Calculated properties

Crystal; Symmetry; System; Theory; Remark; Result; experiment
Tl₅CrCl₈; Cmmm; -; r2SCAN+U+rVV10; -; formation energy from the elements -1.18 eV/atom; -
FeF5; Cmcm; -; r2SCAN+U; -; density 2.87 g/cm^3; -
MgMn₃S₄; Pm3̄m; -; HSE06; -; calculated bandgap 3.12 eV; -
NbVSi; P3m1; -; PET-OMAD-S (machine-learned potential); without LO-TO splitting; ω_max(Γ) 465 cm-1; -
rock-salt barium selenide; -; -; r2SCAN; -; V/N 36.7 Å³ per atom; volume = 35.94 Å³/atom (diffraction)
benitoite (BaTiSi₃O₉); -; gap: G0W0; the Bethe-Salpeter equation (on r2SCAN's bands); -; "Bethe-Salpeter binding energy E_b of the first singlet exciton 1.671 eV; E(first bright exciton) − E(S_1) 14 meV; energy of the first non-dark singlet exciton relative to the lowest singlet 14 meV; total oscillator strength f_tot of the first bright exciton 0.38 per nm³; lowest bright exciton oscillator strength for optimally polarised light 1.1 per nm³; ΔE_ST 228.2 meV"; -
half-Heusler niobium iron antimonide; -; -; PBEsol; -; "Hill shear modulus 87.18 GPa; VRH Young's modulus 225.9 GPa; second-order elastic constant C11 341.5 GPa; second-order elastic constant C12 105.2 GPa; second-order elastic constant C44 71.01 GPa"; -
CsFeMoF₆; C2; -; r2SCAN+U; -; formation energy from the elements -2.66 eV/atom; -